1. orthorhombic perovskite CaVO3, neutral vanadium vacancy defect (Va_V), in the vanadium-rich limit: r²SCAN+U formation enthalpy 5.19 eV
2. Ba3Bi2O6 [I4/mmm]: r2SCAN meta-GGA atomic volume 19.3 Å3/atom
3. monoclinic Na2Cu2NpS4 [C2/m]: r2SCAN meta-GGA local magnetic moment on Cu -0.04 Bohr magnetons, local magnetic moment on Np 2.98 Bohr magnetons
4. hexagonal Tl2TiGe3O9 [P63/m]: r2SCAN meta-GGA elastic stiffness constant C11 119 GPa, elastic stiffness constant C12 35.6 GPa, elastic stiffness constant C13 52.0 GPa, elastic stiffness constant C33 172 GPa, elastic stiffness constant C44 21.5 GPa
5. rhombohedral Ba3Cr2S6 [R-3c]: r²SCANh (remark: not the ground state) calculated max. energy gap near EF 1.830 eV, calculated gap between the highest occupied and lowest unoccupied levels 1.830 eV, largest on-site spin moment 3.143 Bohr magnetons
6. orthorhombic LaCuZn2Al [Imm2]: r2SCAN meta-GGA bulk modulus K 82 GPa
7. orthorhombic GeSb2Te4 [Pbam]: r²SCAN with spin–orbit coupling (remark: The undoped crystal's own electrons and holes change the coefficient by 10 μV/K or more up to 10¹⁸ per cm³ at 300 K, up to 10²⁰ at 600 K and up to 10²⁰ at 900 K, and the second set's often at heavier doping and lower temperature too. Those values, of which some even have their sign reversed, hang on the gap, and on giving electrons and holes the same relaxation time. r2SCAN usually makes a gap too narrow. HSE06 gives these bands a gap of 0.38 eV) relaxation-time-normalized electrical conductivity of the undoped crystal parallel to the a axis at 300 K 0.10 ×10¹⁸ per Ω m s, relaxation-time-normalized electrical conductivity of the undoped crystal parallel to the a axis at 600 K 1.6 ×10¹⁸ per Ω m s, relaxation-time-normalized electrical conductivity of the undoped crystal parallel to the a axis at 900 K 4.5 ×10¹⁸ per Ω m s, intrinsic σ/τ along b at 300 K 0.085 ×10¹⁸ per Ω m s, intrinsic σ/τ along b at 600 K 1.2 ×10¹⁸ per Ω m s, intrinsic σ/τ along b at 900 K 3.7 ×10¹⁸ per Ω m s
8. cubic Rb2NaRhF6 [Fm-3m]: DFT (PBEsol) atomic volume 15.2 Å3/atom; vs lab value: volume 15.31 Å³/atom (diffraction)
9. rhombohedral SrCu2Ga [R-3m], (0001) surface: r2SCAN meta-GGA surface energy 0.86 J m⁻²
10. tetragonal NbPd14Zn [P4/mmm]: r2SCAN meta-GGA absolute value of the nuclear quadrupole coupling constant of zinc 0.899 MHz, highest zero-field quadrupole resonance frequency of the Zn nuclei 0.270 MHz
11. Li2CePuF8 [I-4]: r²SCAN+U shortest Li–F bond length 1.89 Å, shortest Pu–F bond length 2.36 Å, shortest Ce–F bond length 2.38 Å
12. hexagonal La2O3 [P-3m1], Hf on La's site next to N on O's site: PBE0 binding energy for (Hf_La–N_O)^0 formed from Hf_La^+ + N_O^- (positive = bound) 0.43 eV
13. ZnTe, n-type carriers: HSE06 with spin–orbit coupling 600 K Seebeck coefficient when doped to 1e+18 carriers per cubic centimeter -321 μV K⁻¹, 600 K Seebeck coefficient when doped to 1e+19 carriers per cubic centimeter -151 μV K⁻¹, 600 K Seebeck coefficient when doped to 1e+20 carriers per cubic centimeter -124 μV K⁻¹
14. BiS2 [C2/m], (001) surface, ending in S over Bi, from the bulk band edges: r²SCAN+rVV10 E_vac − E_VBM 5.12 eV
15. cubic Y2Mn2O7 [Fd-3m]: r²SCAN+U phonon cut-off frequency ν_max 732 cm⁻¹, average phonon frequency 382 cm⁻¹, first-moment Debye temperature 733 K, largest phonon band gap 40 cm⁻¹, zero-point energy correction 71.0 meV per atom, specific heat at constant volume at 298 K 0.511 J/g·K
16. CuNi4Zn5 [P4/mmm]: HSE06 hybrid DFT calculated band gap Eg 0.00 eV
17. orthorhombic BiMg30NiO32 [Pmmm]: r²SCAN+U energy above the hull (EAH) 81 meV per atom, D_calc 4.06 g/cc, ΔEf with SOC -2.843 eV per atom
18. trigonal ordered Hf0.5Zr1.5CS [P3m1]: r2SCAN meta-GGA electric field gradient Vzz at Hf 3.53 ×10²¹ V/m², Hf-site field-gradient asymmetry parameter 0.00, absolute value of the nuclear quadrupole coupling constant of hafnium 288 MHz, highest zero-field quadrupole resonance frequency of the Hf nuclei 61.6 MHz
19. P42/mnm TaO2(110) on P63mc AlN(11-20): r²SCAN+rVV10 (remark: this method failed a lab check: work of separation) interface separation energy 1.48 J m⁻²
20. Pd3B2 [P63/mmc]: r2SCAN meta-GGA formation enthalpy -0.01 eV per atom
21. trigonal TiVS2 [P312]: SCAN mean density of states in a window of roughly ±0.4 eV centred on EF 0.718 states/eV per atom
22. rhombohedral ordered Mg0.75Hg0.25Se [R-3m]: PET-OMAD-S (machine-learned potential) lowest ω_opt(Γ) (< 0 if imaginary) -25.48 cm⁻¹
23. alpha-quartz SiO2 [P3221], B–Hf defect pair (B_Si–Hf_Si): HSE06 hybrid DFT transition level ε(0/-) measured from the VBM 2.06 eV, transition level ε(0/-) measured down from the CBM 5.72 eV
24. orthorhombic LaBr2F [Pnma]: r2SCAN meta-GGA formation enthalpy -2.99 eV per atom